1. AgNiSr2 (Amm2, orthorhombic): r²SCAN reflectance at 450 nm 54 %, reflectance at 550 nm 55 %, reflectance at 633 nm 54 %, reflectance at 650 nm 55 %
2. GaMn5Pd6 (Immm, orthorhombic): r²SCAN magnetic moment 0.00 μB/atom
3. VSe (vanadium(II) selenide) (P63/mmc, hexagonal): GW (G₀W₀@r²SCAN) theoretical E_g (direct) 1.84 eV, theoretical electronic band gap E_g with SOC included 1.78 eV, quasiparticle renormalization factor Z at the VBM 0.69, QP renormalization factor Z_CBM 0.68
4. MnO4Ru (110) (I41md, tetragonal), 2 O termination above MnRu: r²SCAN μ_loc (topmost Mn atoms) 3.14 Bohr magnetons, μ_loc (topmost Ru atoms) 1.36 Bohr magnetons
5. H2K6Pd (P-3m1, trigonal): r²SCAN+rVV10 atomic volume 46.8 Å^3/atom
6. hcp zinc metal (P63/mmc, hexagonal): BEEF-vdW C66 60.0 GPa [expt.: C66 63.6 GPa (single crystal, 295 K, ultrasonic pulse)]
7. InGaSeS2 (Cmc21): r²SCAN+rVV10 bulk modulus B_0 38 GPa
8. YMgAl4 (Immm): r²SCAN Bader volume averaged over Y sites 16.8 Å^3, Bader volume averaged over Mg sites 6.8 Å^3, Bader volume averaged over Al sites 23.9 Å^3
9. omega-tungsten diboride: MS2 ΔH_f -0.26 eV per atom
10. Rb2SiF6 (rubidium fluosilicate) (Fm-3m, cubic): GGA-PBEsol static relative permittivity 5.3
11. AuLaRh (P21/c, monoclinic): r²SCAN mean Bader charge on lanthanum atoms 1.47 e, mean Bader charge on rhodium atoms -0.80 e, mean Bader charge on gold atoms -0.66 e
12. HfSiO4 (100) (I41/amd)/MoSe2 (0001) (P63/mmc) stack: r²SCAN+rVV10 with HSE06 band edges E_v(HfSiO4) - E_v(MoSe2) -3.66 eV, E_c(HfSiO4) - E_c(MoSe2) 2.23 eV
13. ScSnSbTe4 (R3m), +2% uniaxial strain along [0001], other dimensions held: HSE theoretical direct band gap 0.757 eV
14. Mg2S3Zn (P3m1, trigonal): vdW-DF atomic volume 23.1 Å^3/atom
15. Mo6ZnP (Pm-3), (312) surface: r²SCAN surface energy per unit area 2.74 J m-2
16. CsSrCrCl6 (P312): r²SCAN+U+rVV10 size of the Sr NMR quadrupolar coupling C_Q 34.8 MHz, highest Sr NQR frequency 5.80 MHz, electric field gradient (EFG) V_zz at chromium nuclei -0.196 ×10²¹ V/m², asymmetry parameter of the electric field gradient at Cr 0.00, size of the Cr NMR quadrupolar coupling C_Q 0.711 MHz, highest Cr NQR frequency 0.355 MHz